Calculated properties

Crystal & Space group & Case & Theory & Volume [A^3/atom] & experimental value \\
\hline
CaNi$_{5}$As$_{3}$ (calcium nickel arsenide) & Cmcm & - & r²SCAN & 14.5 & - \\
YSc$_{4}$GaN$_{6}$ (yttrium scandium gallium nitride) & Pmmm & - & PET-OMAD-S+D3(BJ) (machine-learned potential) & 11.2 & - \\
La-Co-Rh-Ga compound LaCoRh$_{2}$Ga$_{4}$ & R$\bar{3}$m & - & r²SCAN & 16.9 & - \\
NaIn4I5 & R-3m & +2.4% biaxial strain in the (0001) plane & PET-OMat-S (machine-learned potential) & 42.7 & - \\
Ni-Au-Sn compound NiAuSn & I4/mmm & - & r²SCAN & 17.3 & - \\
C$_{10}$H$_{4}$Cl$_{4}$N$_{2}$O$_{2}$ & C2/c & pressurized to 1.5 GPa & DFT-LDA & 11.3 & C10H4Cl4N2O2 (C2/c) at ambient pressure: volume = 13.57 Å³/atom (173 K, diffraction) \\
Zn6SeSTe4 & I222 & -2.4% biaxial strain in the (010) plane & GGA-PBEsol & 22.3 & - \\
Ni$_{4}$TiZrHfAs$_{3}$P & Pm, No. 6 & -2% biaxial strain in the (001) plane & GGA-PBEsol & 14.4 & - \\
rock-salt MgSe & Fm-3m & - & DFT-LDA & 20.1 & - \\
AgCuInGaTe4 & I-4 & - & r2SCAN+rVV10+SOC & 30.0 & - \\
Mn4SiO10 & P42/mnm & - & r2SCAN+U & 8.9 & - \\
C$_{12}$H$_{8}$Cl$_{2}$CoN$_{4}$ & Fdd2 & - & r2SCAN+rVV10 & 11.5 & - \\